ZrGe (space group Fm-3m) by r²SCAN+rVV10, quasi-harmonic to first order → mean linear thermal expansion at 300 K by r2SCAN 7.5 10⁻⁶/K, mean linear thermal expansion from 300 to 1000 K by r2SCAN 7.9 10⁻⁶/K, mean Grüneisen parameter at 300 K by r2SCAN 1.37
ScCoB2 (space group Pnma) by r²SCAN, quasi-harmonic to first order → mean linear thermal expansion at 300 K by r2SCAN 7.1 10⁻⁶/K, mean linear thermal expansion from 300 to 1000 K by r2SCAN 8.8 10⁻⁶/K, mean Grüneisen parameter at 300 K by r2SCAN 1.43, thermal pressure coefficient at 300 K by r2SCAN 4.17 MPa/K
TiWRe2 (space group Fm-3m) by r²SCAN, quasi-harmonic to first order → mean linear thermal expansion at 300 K by r2SCAN 4.8 10⁻⁶/K, mean linear thermal expansion from 300 to 1000 K by r2SCAN 5.1 10⁻⁶/K, mean Grüneisen parameter at 300 K by r2SCAN 1.69
epsilon-TiH2 by r²SCAN, quasi-harmonic to first order → mean linear thermal expansion at 300 K by r2SCAN 7.2 10⁻⁶/K, mean linear thermal expansion from 300 to 1000 K by r2SCAN 12.7 10⁻⁶/K, mean Grüneisen parameter at 300 K by r2SCAN 1.31 [experimental value: TiH2 (Fm-3m): linear thermal expansion coefficient = 12.53 10⁻⁶/K (powder, 303 to 673 K, in-situ EXAFS)]